We ran a calculation of effective masses (r2SCAN on HSE06's structure, without spin-orbit coupling) on orthorhombic Ga8P6Se2S (C222_1, orthorhombic) and found that its electron effective mass in the lightest direction is 0.21 mₑ, its maximum directional electron effective mass is 0.28 mₑ, its electron DOS mass is 0.22 mₑ, its splitting between the lowest and next conduction bands at the conduction band minimum is 0.15 eV, its minimum CB to CB+1 separation ΔE_min around the CBM is 0.06 eV and its splitting between the spin-up and spin-down conduction band minima is 0.00 eV.

We ran r2SCAN meta-GGA on rhombohedral FeHfN2 (R-3m, rhombohedral) and found that its density is 10.06 g cm⁻³, its energy relative to competing phases is 92 meV/atom, its cohesive energy of the solid is 6.20 eV per atom and its density of states at the Fermi level is 0.28 per eV per atom.

Experimentally, unstrained SnAs (Fm-3m) has a resistivity of 50 μΩ cm (298 K) and an electron–phonon coupling constant of 0.62 (by McMillan's formula, from transport and heat capacity measurements). We ran DFT (PBEsol) on rock-salt tin monoarsenide (uniaxial strain ∥ [001]: +1%) and found that its phonon-limited in-plane resistivity ρ_ab at 300 K is 7.598 uOhm cm, its phonon-induced electrical resistivity in the c direction at 300 K is 8.623 uOhm cm, its electron-phonon coupling strength λ is 0.485 and its electron mean free path λ (300 K) is 11.96 nm.

We ran DFT (PBE) on tetragonal Th2PtC2 (I4/mmm, tetragonal) and found that its heat of formation is -0.59 eV per atom.

We ran r2SCAN+U on monoclinic Ba8Mn13Ge3O40 (P2/m, monoclinic) and found that its density is 5.41 g cm⁻³ and its energy relative to competing phases is 48 meV/atom.

We ran r2SCAN meta-GGA on tetragonal CaCoN (P4/mmm, tetragonal) and found that its volume is 15.0 Å³/atom.

When K4BeP2 (R-3m) is calculated with Boltzmann equation in r2SCAN+rVV10, the mean phonon thermal conductivity κ_ph at 300 K calculated using r2SCAN with van der Waals corrections is 1.67 W m⁻¹ K⁻¹.

We ran r2SCAN+rVV10 on BaGa (Cmcm) (remark: the magnetic order is undecided) and found that its maximum on-site magnetic moment is 0.09 μB, its saturation magnetisation μ_0M_s is 0.07 T, its abs((N_↑ − N_↓)/(N_↑ + N_↓)) at E_F is 11 % and its magnetic energy difference ΔE = E_other − E_FM (lowest-energy other order) is 2.7 meV per magnetic atom.

Experimentally, ZnTe (F-43m) has a band gap of 2.26 eV (bulk). When sphalerite zinc telluride is calculated with HSE06@PBE, the theoretical band gap E_g is 2.21 eV.

We ran PBE+D3(BJ) on CdCl2-type cadmium(II) bromide (pressure: 1 GPa) (remark: doubtful) and found that its lattice thermal conductivity in the c direction at 300 K is 1.075 W m⁻¹ K⁻¹.

We ran r2SCAN+rVV10 on rhombohedral SnAs2Te3I2 (R-3m, rhombohedral) and found that its volume is 32.3 Å³/atom.

We ran CHGNet 0.3.0 (machine-learned potential) on cubic AuGa2 (Fm-3m, cubic) (uniaxial strain ∥ [001]: -1.2%) and found that its frequency of the lowest Γ-point optical mode (negative values denote imaginary frequencies) is 49.37 cm-1.

We ran r2SCAN meta-GGA on cubic CsNa2Sb (Fm-3m, cubic) and found that its density is 3.81 g cm⁻³, its energy relative to competing phases is 53 meV/atom and its cohesive energy of the solid is 1.86 eV per atom.

Measurements on LiInO2 (I41/amd) find a = 4.316, c = 9.347 Å (tetragonal, α-LiFeO2 type, X-ray diffraction). When α-LiFeO2-type lithium indate is calculated with r2SCAN meta-GGA, the a is 4.333 angstrom, the unit-cell parameter c is 9.291 angstrom, the density is 5.854 g cm⁻³ and the average nearest-neighbor distance is 2.171 angstrom.

In the lab, unstrained RuAs2 (Pnnm) shows a thermal conductivity of 16 W/(m K) (polycrystal, 295 K, laser flash). When marcasite-type ruthenium diarsenide (Pnnm, orthorhombic) ((001)-plane biaxial strain: +1%) is calculated with PET-MAD-S 1.6 (machine-learned potential), the frequency of the lowest Γ-point optical mode (negative values denote imaginary frequencies) is 128.5 cm-1, the average lattice thermal conductivity at 300 K is 30.81 W m⁻¹ K⁻¹ and the mean κ_lat of the monoisotopic crystal at T = 300 K is 33.98 W m⁻¹ K⁻¹.

When P-containing Si(001) at +3.5% strain in equilibrium with a reservoir of H at Δμ = −0.04 eV is calculated with r2SCAN, the surface free energy γ_s is 0.298 J/m², the average surface stress f is 0.119 N/m, the margin to a phase boundary is 0.18 eV and the energy of the segregated relative to the unsegregated state is -0.314 eV.

When tetragonal K4Mg4SbP3 (I4mm, tetragonal) is calculated with PET-OMAD-S (machine-learned potential), the VRH shear modulus G is 17.74 GPa, the Hill Young's modulus E_H is 43.67 GPa, the max. Γ phonon freq. (computed cell) is 328.7 cm-1, the enthalpy of mixing ΔH_mix from the P4/nmm end members KMgSb and KMgP is 16.07 meV/atom, the Poisson's ratio (Voigt–Reuss–Hill average) is 0.231 and the isotropic aggregate V_P is 4.535 km/s.

When cubic CaPt (F-43m, cubic) is calculated with DFT (PBE), the net spin moment is 0.00 Bohr magnetons per atom.

We ran r2SCAN meta-GGA on cubic NaLi4Ba (F-43m, cubic) and found that its net spin moment is 0.07 Bohr magnetons per atom.

We ran SevenNet-0 (machine-learned potential) on cubic ZrV3 (Fm-3m, cubic) and found that its volume is 15.8 Å³/atom.

When hexagonal NaZnP (P6_3/mmc, hexagonal) is calculated with r2SCAN, of the electrons alone, the refractive index n is 2.810 and the linear birefringence is 0.627.

When AgBiO2 (R-3m) is calculated with r2SCAN meta-GGA, the volume is 18.4 Å³/atom.

When half-Heusler HfNiSi (pressure: 2 GPa) is calculated with HSE06 hybrid DFT, the theoretical minimum vertical band gap is 1.580 eV.

When CdTe (P63mc) is measured, the band gap is 1.47 eV (film, UV-Vis absorption). When wurtzite cadmium(II) telluride (P6_3mc, hexagonal) (pressure: 6 GPa) is calculated with HSE06@PBE, the theoretical band gap E_g is 1.77 eV.

We ran r2SCAN meta-GGA on rhombohedral Li7CaGe2 (R-3m, rhombohedral) and found that its heat of formation is -0.31 eV per atom.

When K2CdO2 (Pbcn) is calculated with r2SCAN+rVV10, the K_0 is 49 GPa.

We ran r2SCAN+D4 on sulvanite-type copper tantalum selenide and found that its density is 6.40 g cm⁻³ and its energy relative to competing phases is -72 meV/atom.

When cubic Ca5Mg12Al12 (I-43m, cubic) is calculated with r2SCAN meta-GGA, the density is 2.20 g cm⁻³, the energy relative to competing phases is 33 meV/atom, the cohesive energy of the solid is 2.71 eV per atom and the density of states at the Fermi level is 0.40 per eV per atom.

When tetragonal Hf2ZrC2N (I4mm, tetragonal) is calculated with DFT-LDA (remark: doubtful: it includes the strain energy of another functional's geometry), the heat of formation is -1.46 eV per atom.

We ran DFT (PBEsol) on HoAg2Tl (Fm-3m) (remark: 4f moments left out) and found that its net spin moment is 0.00 Bohr magnetons per atom.

We ran r2SCAN meta-GGA on Ni7Cu2Be3Si2 (R-3m) and found that its volume is 10.0 Å³/atom.

We ran r2SCAN+rVV10 on tetragonal Zn2SbI (P-4m2, tetragonal) and found that its volume is 30.2 Å³/atom.